First-principles data

We ran r2SCAN+rVV10 on Te-As-Se glass (14 at.% As and 12 at.% Se, balance Te) (remark: a learned potential made the glass) and found that its density is 5.42 g/cm³.
We ran HSE06 on a Rh dopant on an Al site in Al2O3 glass (averaged over sites) (remark: this method failed its lab check; a learned potential made the glass) and found that its effective correlation energy U (charge 0) is 1.79 eV and its effective correlation energy U (charge -1) is 1.58 eV.
We ran r2SCAN on TaFeNiRu [No. 47] and found that its site moments (Ta) is -0.26 μB, its site moments (Fe) is 2.66 μB, its site moments (Ni) is 0.19 μB and its site moments (Ru) is 0.32 μB.
When La3Cu3Ga [No. 63] is calculated with r2SCAN, the reflectance (450 nm) is 54 %, the reflectance (550 nm) is 63 %, the reflectance (633 nm) is 63 % and the reflectance (650 nm) is 63 %.
When Cs3RbAu2P2 [Pm] is calculated with r2SCAN+rVV10, the shear modulus is 8.2 GPa, the Young's modulus is 21.8 GPa, the Poisson ratio is 0.34, the density is 5.92 g/cm³, the hydrostatic bulk modulus is 21.6 GPa and the universal anisotropy index is 2.7.
When CoNi2Ga [No. 123] (uniaxial strain ∥ [001]: -3%, transverse dimensions constant) is calculated with HSE06, the density of states within about 0.2 eV of the Fermi level is 0.239 states/eV per atom, the spin polarisation near the Fermi level is 10.74 % and the largest spin moment on one atom is 1.773 μB.
We ran HSE06 on F on O's site in amorphous Nb2O5 (remark: this method failed its lab check; a learned potential made the glass) and found that its standard deviation over sites of the transition level above valence band (+1/0) is 0.18 eV and its standard deviation over sites of the transition level above valence band (0/-1) is 0.11 eV.
We ran r2SCAN+rVV10 on KBaInP2 [No. 12] and found that its density is 3.86 g/cm³ and its cohesive energy is 3.38 eV/atom.
We ran r2SCAN on Pr3SiN3Se2 [R-3] and found that its nearest neighbours (Si–N) is 1.72 Å, its nearest neighbours (Pr–N) is 2.32 Å and its nearest neighbours (Pr–Se) is 2.99 Å.
Measurements on Pd2MnSn (Fm-3m) find a saturation moment per atom of 1.058 μB (saturation magnetisation). When Pd2MnSn [Fm-3m] is calculated with revPBE+D3, the net magnetic moment is 1.03 μB/atom.
When InAlSe3 [No. 36] (at 300 kelvin) is calculated with r2SCAN+rVV10, the median speed (heat carriers along the worst direction) is 1.5 km/s and the median lifetime (heat carriers along the worst direction) is 70 ps.
When CaBiCrO5 [No. 61] is calculated with r2SCAN+U, the field gradient Vzz (Ca) is -1.23 ×10²¹ V/m², the field gradient's asymmetry (Ca) is 0.70, the quadrupole coupling size (Ca) is 1.21 MHz, the highest NQR line (Ca) is 0.247 MHz, the field gradient Vzz (Bi) is -60.4 ×10²¹ V/m² and the field gradient's asymmetry (Bi) is 0.36.